L12 ScAl3 (Pm-3m): calculated and measured properties

Thermal expansion at 300 K
- calculated, DFT (r2SCAN): 12.3 10⁻⁶/K
- calculated, DFT (PBE): 13.37 10⁻⁶/K
- calculated, PET-OMAD-S (machine-learned potential): 14.91 10⁻⁶/K
- calculated, PBEsol, quasi-harmonic to first order: 13 10⁻⁶/K
- calculated, PBEsol, fully quasi-harmonic: 13.7 10⁻⁶/K
- calculated, DFT (PBEsol): 12.49 10⁻⁶/K
- expt.: 16 10⁻⁶/K (polycrystal, 298 to 1173 K, push-rod dilatometry)

Formation energy
- calculated, DFT (PBE): -0.456 eV/atom
- calculated, DFT (r2SCAN): -0.481 eV/atom
- calculated, MS2: -0.457 eV/atom
- calculated, RPA, on the r2SCAN structure: -0.47 eV/atom
- calculated, optB86b-vdW: -0.48 eV/atom
- calculated, AM05: -0.469 eV/atom
- calculated, r2SCAN+rVV10: -0.485 eV/atom
- calculated, PBE0: -0.502 eV/atom
- calculated, hybrid DFT (HSE06): -0.488 eV/atom
- calculated, PET-OMATPES (a learned potential that was trained on r2SCAN), at its own relaxed structure and not DFT's: -0.479 eV/atom
- calculated, DFT (PBEsol): -0.474 eV/atom
- calculated, BEEF-vdW: -0.461 eV/atom
- calculated, PBE+D3: -0.48 eV/atom
- calculated, HSEsol: -0.507 eV/atom
- expt.: -174 kJ/mol, or -0.451 eV/atom (formation enthalpy, L12 ordered cubic, 300 K)

Lattice constant a
- calculated, hybrid DFT (HSE06): 4.092 Å
- calculated, r2SCANh: 4.082 Å
- calculated, revPBE+D3: 4.023 Å
- calculated, optB86b-vdW: 4.09 Å
- calculated, HSEsol: 4.067 Å
- calculated, rVV10: 4.097 Å
- calculated, PBE0: 4.086 Å
- calculated, DFT (PBEsol): 4.072 Å
- calculated, DFT-LDA: 4.032 Å
- calculated, DFT (r2SCAN): 4.086 Å
- calculated, DFT (PBE): 4.106 Å
- calculated, AM05: 4.07 Å
- calculated, r2SCAN0: 4.079 Å
- calculated, PBE+D3: 4.049 Å
- expt.: 4.103 Å (L12 ordered cubic, 300 K)

Density
- calculated, MS2: 3.07 g/cm³
- calculated, DFT (PBEsol): 3.097 g/cm³
- calculated, r2SCAN+rVV10: 3.08 g/cm³
- calculated, DFT (PBE): 3.019 g/cm³
- calculated, DFT (r2SCAN): 3.06 g/cm³
- calculated, DFT-LDA: 3.19 g/cm³
- expt.: 3.032 g/cm³ (X-ray density)